DFT results

rhombohedral GaInO₂ [R3̄m, rhombohedral]
functional: PET-OMAD-S (machine-learned potential)
lowest zone-center optical phonon frequency (negative if imaginary): 62.26 cm⁻¹
mean linear expansion coefficient α at 300 K: 8.578 10⁻⁶/K
in-plane (⊥ c) coefficient of linear thermal expansion at 300 K: 8.200 10⁻⁶/K
αc at 300 K: 9.334 10⁻⁶/K
mean Gruneisen parameter ⟨γ⟩ (300 K): 1.266
isobaric heat capacity at 300 K: 83.04 J/(mol K)

trigonal ThBa₂P₂S [P3̄m1, trigonal]
functional: PET-MAD, harmonic (on a structure that the potential relaxed and DFT didn't)
first phononic band gap edge ratio from a machine-learned interatomic potential (upper/lower, 1 when there is no gap): 1.23
zero-point energy from a machine-learned potential: 26.3 meV/atom
vibrational entropy at 298 K by a learned potential: 229.2 J/(mol K)
harmonic heat capacity at 298 K by a learned potential: 142.8 J/(mol K)

ZrBeP [P63/mmc]
functional: PBEsol, quasi-harmonic to first order, at constant pressure, with the electrons' part, if any
Cp at 300 K (PBEsol): 61.5 J/(mol K)

orthorhombic FeTiH₃ [Cmcm, orthorhombic], element: H
functional: PET-OMat, harmonic (on a structure that the potential relaxed and DFT didn't)
first phononic band gap edge ratio from a machine-learned interatomic potential (upper/lower, 1 when there is no gap): 2.26
zero-point energy from a machine-learned potential: 140.3 meV/atom
vibrational entropy at 298 K by a learned potential: 62.5 J/(mol K)
harmonic heat capacity at 298 K by a learned potential: 61.0 J/(mol K)
average vibrational frequency of H from a machine-learning potential: 1123 cm⁻¹
MLIP-predicted per-axis RMS thermal displacement of H atoms at 298 K: 0.141 Å

triclinic monocalcium aluminate (CaAl₂O₄) [P1̄, triclinic]
functional: a learned potential, harmonic, at constant volume, on a structure that the potential relaxed and DFT didn't
harmonic heat capacity at 298 K by a learned potential: 118.3 J/(mol K)
measured: CaAl2O4 (P21/c): heat capacity 120.8 J/(mol K) (298.15 K)

rock-salt sodium bromide (NaBr) [Fm3̄m, cubic]
functional: GGA-PBE
mean linear expansion coefficient α at 300 K: 44.35 10⁻⁶/K
mean Gruneisen parameter ⟨γ⟩ (300 K): 1.760
isobaric heat capacity at 300 K: 52.18 J/(mol K)
absolute entropy at 298.15 K: 89.20 J/(mol K)
measured: linear thermal expansion coefficient 42 10⁻⁶/K (rocksalt, 293 K), Grüneisen parameter 1.65 (NaCl structure, from thermal data), heat capacity 51.4 J/(mol K) (298 K), standard entropy 86.82 J/(mol K) (B1, 298 K)

orthorhombic AlZr₃N [Cmcm, orthorhombic]
functional: PBEsol, quasi-harmonic to first order, at constant pressure, with the electrons' part, if any
Cp at 300 K (PBEsol): 111.0 J/(mol K)

NbRuNiSi2 [I-4m2]
functional: PET-OMAD-S (machine-learned potential)
lowest zone-center optical phonon frequency (negative if imaginary): 112.1 cm⁻¹
mean linear expansion coefficient α at 300 K: 8.365 10⁻⁶/K
mean Gruneisen parameter ⟨γ⟩ (300 K): 1.936
isobaric heat capacity at 300 K: 109.95 J/(mol K)
absolute entropy at 298.15 K: 137.05 J/(mol K)

hexagonal rubidium antimonide (Rb3Sb)
functional: self-consistent phonons (a learned potential corrected by r2SCAN+rVV10, on DFT's structure as the potential relaxed it when warm)
lowest temperature of dynamical stability from SCPH with an r2SCAN-corrected MLIP: 0.0 K
static ω of the softest cell-doubling phonon (T = 300 K, SCPH, r²SCAN-corrected ML potential): 13 cm⁻¹
static ω(Γ) of the lowest optical branch at T = 300 K (SCPH, ML potential corrected to r2SCAN): 29 cm⁻¹
SCPH lowest static phonon frequency of the superlattice at 300 K with an interatomic potential corrected to the r2SCAN level: 8 cm⁻¹
S_vib (300 K, SCPH, r2SCAN-corrected MLIP): 232.0 J/(mol K)
vibrational contribution to the free energy at 300 K by SCPH with an interatomic potential corrected to the r2SCAN level: -103.7 meV/atom

Ca2PI [R-3m]
functional: PET-OMAD-S (machine-learned potential)
absolute entropy at 298.15 K: 147.68 J/(mol K)

Li2CuSn [F-43m]
functional: PET-OMAD-S (machine-learned potential)
lowest zone-center optical phonon frequency (negative if imaginary): 142.1 cm⁻¹
mean linear expansion coefficient α at 300 K: 23.02 10⁻⁶/K
mean Gruneisen parameter ⟨γ⟩ (300 K): 1.554
isobaric heat capacity at 300 K: 92.04 J/(mol K)
absolute entropy at 298.15 K: 118.84 J/(mol K)

cubic GaLiSi [F4̄3m, cubic]
functional: PET-OMAD-S (machine-learned potential)
lowest zone-center optical phonon frequency (negative if imaginary): 272.7 cm⁻¹
mean linear expansion coefficient α at 300 K: 15.04 10⁻⁶/K
mean Gruneisen parameter ⟨γ⟩ (300 K): 1.286
isobaric heat capacity at 300 K: 66.66 J/(mol K)
absolute entropy at 298.15 K: 75.99 J/(mol K)

LaPt [Fm-3m]
functional: PBEsol, quasi-harmonic to first order, at constant pressure, with the electrons' part, if any
Cp at 300 K (PBEsol): 50.4 J/(mol K)

BaMg2Sb2 [I4/mmm], element: Ba
functional: PBEsol, harmonic, at constant volume
harmonic lattice specific heat at 298 K computed with the PBEsol functional: 119.0 J/(mol K)

Tl5Tm2Bi3Te10 [Cmcm], element: Tl
functional: a learned potential, harmonic, at constant volume, on a structure that the potential relaxed and DFT didn't
harmonic heat capacity at 298 K by a learned potential: 492 J/(mol K)

BaB2Te4 [I422], element: Ba
functional: PET-OMAD, harmonic (on a structure that the potential relaxed and DFT didn't)
first phononic band gap edge ratio from a machine-learned interatomic potential (upper/lower, 1 when there is no gap): 2.81
zero-point energy from a machine-learned potential: 39.7 meV/atom
vibrational entropy at 298 K by a learned potential: 259.0 J/(mol K)
harmonic heat capacity at 298 K by a learned potential: 152.6 J/(mol K)
average vibrational frequency of Ba from a machine-learning potential: 80 cm⁻¹
MLIP-predicted per-axis RMS thermal displacement of Ba atoms at 298 K: 0.130 Å

hexagonal rhodium monotelluride (RhTe) [P6₃/mmc, hexagonal]
functional: GGA-PBEsol
lowest zone-center optical phonon frequency (negative if imaginary): 80.21 cm⁻¹
mean linear expansion coefficient α at 300 K: 11.21 10⁻⁶/K
in-plane (⊥ c) coefficient of linear thermal expansion at 300 K: 14.45 10⁻⁶/K
αc at 300 K: 4.715 10⁻⁶/K
mean Gruneisen parameter ⟨γ⟩ (300 K): 2.340
isobaric heat capacity at 300 K: 50.32 J/(mol K)

O3-RhNaO₂ [R3̄m, rhombohedral]
functional: GGA-PBEsol
lowest zone-center optical phonon frequency (negative if imaginary): 175.2 cm⁻¹
mean linear expansion coefficient α at 300 K: 11.10 10⁻⁶/K
mean Gruneisen parameter ⟨γ⟩ (300 K): 1.373
isobaric heat capacity at 300 K: 78.92 J/(mol K)
absolute entropy at 298.15 K: 71.00 J/(mol K)

RuSe2 [Pa-3], at 3 GPa
functional: GGA-PBEsol
lowest zone-center optical phonon frequency (negative if imaginary): 136.8 cm⁻¹
mean linear expansion coefficient α at 300 K: 6.252 10⁻⁶/K
mean Gruneisen parameter ⟨γ⟩ (300 K): 1.488
isobaric heat capacity at 300 K: 68.67 J/(mol K)
absolute entropy at 298.15 K: 78.54 J/(mol K)
measured: RuSe2 (Pa-3) at ambient pressure: linear thermal expansion coefficient 8.87 10⁻⁶/K (powder, 298 K, X-ray diffraction), heat capacity 69.96 J/(mol K) (powder, 298.15 K, adiabatic calorimetry), standard entropy 80.8 J/(mol K) (298 K)

hexagonal SrSb [P6̄m2, hexagonal]
functional: r2SCAN, harmonic
r2SCAN first phonon gap ω_top/ω_bottom (no gap = 1): 1
zero-point energy (ZPE) calculated with r2SCAN: 18.1 meV/atom
vibrational contribution to the entropy at 298 K using the r²SCAN functional: 91.4 J/(mol K)

rhombohedral zirconium vanadate (ZrV₂O₇) [R3̄, rhombohedral]
functional: r2SCAN, harmonic, at constant volume
harmonic heat capacity CV at 298 K (r2SCAN): 183 J/(mol K)

CsNaHfF6 [F-43m]
functional: a learned potential, harmonic, on a structure that the potential relaxed and DFT didn't
first phononic band gap edge ratio from a machine-learned interatomic potential (upper/lower, 1 when there is no gap): 1.31
zero-point energy from a machine-learned potential: 42.6 meV/atom
vibrational entropy at 298 K by a learned potential: 276.3 J/(mol K)

trigonal Al₂BSb₃ [P3m1, trigonal]
functional: GGA-PBEsol
lowest zone-center optical phonon frequency (negative if imaginary): 43.12 cm⁻¹
mean linear expansion coefficient α at 300 K: 5.012 10⁻⁶/K
mean Gruneisen parameter ⟨γ⟩ (300 K): 0.639
isobaric heat capacity at 300 K: 132.60 J/(mol K)
absolute entropy at 298.15 K: 181.50 J/(mol K)

rhombohedral sodium yttrium sulfide (NaYS₂) [R3̄m, rhombohedral]
functional: PET-OMAD-S (machine-learned potential)
mean linear expansion coefficient α at 300 K: 24.24 10⁻⁶/K
mean Gruneisen parameter ⟨γ⟩ (300 K): 2.002
isobaric heat capacity at 300 K: 97.08 J/(mol K)
absolute entropy at 298.15 K: 123.28 J/(mol K)

IrZn2 [Cmcm], element: Zn
functional: PBEsol, harmonic
PBEsol first phonon gap edge ratio (upper/lower, 1 if gapless): 1
zero-point vibrational energy calculated with PBEsol: 28.5 meV/atom
harmonic lattice entropy at 298 K from PBEsol phonons: 104.7 J/(mol K)
average Zn vibrational frequency (PBEsol): 172 cm⁻¹
average force constant of the Zn atoms from DFT-PBEsol: 123 N/m
single-axis r.m.s. vibration amplitude of zinc at 0 K calculated with the PBEsol functional: 0.0412 Å

WC-type molybdenum phosphide (MoP)
functional: PBEsol, quasi-harmonic to first order, at constant pressure
Cp at 300 K (PBEsol): 42.8 J/(mol K)

tetragonal Al₂NaKSe₄ [I422, tetragonal], element: Na
functional: r2SCAN+rVV10, harmonic, at constant volume
harmonic heat capacity CV at 298 K (r2SCAN): 184.8 J/(mol K)

hexagonal Cd₃K₂CsP₃ [P6̄2m, hexagonal], element: K
functional: PBEsol, harmonic
PBEsol first phonon gap edge ratio (upper/lower, 1 if gapless): 1.86
zero-point vibrational energy calculated with PBEsol: 24.5 meV/atom
harmonic lattice entropy at 298 K from PBEsol phonons: 381.6 J/(mol K)
harmonic lattice specific heat at 298 K computed with the PBEsol functional: 214.2 J/(mol K)
average K vibrational frequency (PBEsol): 89 cm⁻¹
single-axis r.m.s. vibration amplitude of potassium at 298 K calculated with the PBEsol functional: 0.171 Å

cubic Al₃Li₃B₄O₁₂ [I4̄3d, cubic], element: Li
functional: a learned potential, harmonic, on a structure that the potential relaxed and DFT didn't
first phononic band gap edge ratio from a machine-learned interatomic potential (upper/lower, 1 when there is no gap): 1.02
zero-point energy from a machine-learned potential: 106.8 meV/atom
vibrational entropy at 298 K by a learned potential: 301 J/(mol K)
average vibrational frequency of Li from a machine-learning potential: 347 cm⁻¹
MLIP-predicted per-axis RMS thermal displacement of Li atoms at 298 K: 0.125 Å

B2 TmMg [Pm-3m]
functional: PBEsol, quasi-harmonic to first order, at constant pressure, with the electrons' part, if any
Cp at 300 K (PBEsol): 50.0 J/(mol K)

orthorhombic YB₂C [Pmma, orthorhombic]
functional: PBEsol, quasi-harmonic to first order, at constant pressure
Cp at 300 K (PBEsol): 66.4 J/(mol K)

trigonal HgBaAsH [P3m1, trigonal]
functional: r2SCAN, harmonic
vibrational contribution to the entropy at 298 K using the r²SCAN functional: 147.6 J/(mol K)
r2SCAN frequency of the softest cell-doubling mode (imaginary shown as negative): 35 cm⁻¹
highest optical phonon frequency at the Gamma point calculated with r2SCAN without LO/TO splitting: 965 cm⁻¹
r²SCAN mean phonon frequency: 278 cm⁻¹
zero-point energy (ZPE) calculated with r2SCAN: 51.7 meV/atom
r²SCAN minimum phonon frequency (negative if imaginary, otherwise set to 0): 0 cm⁻¹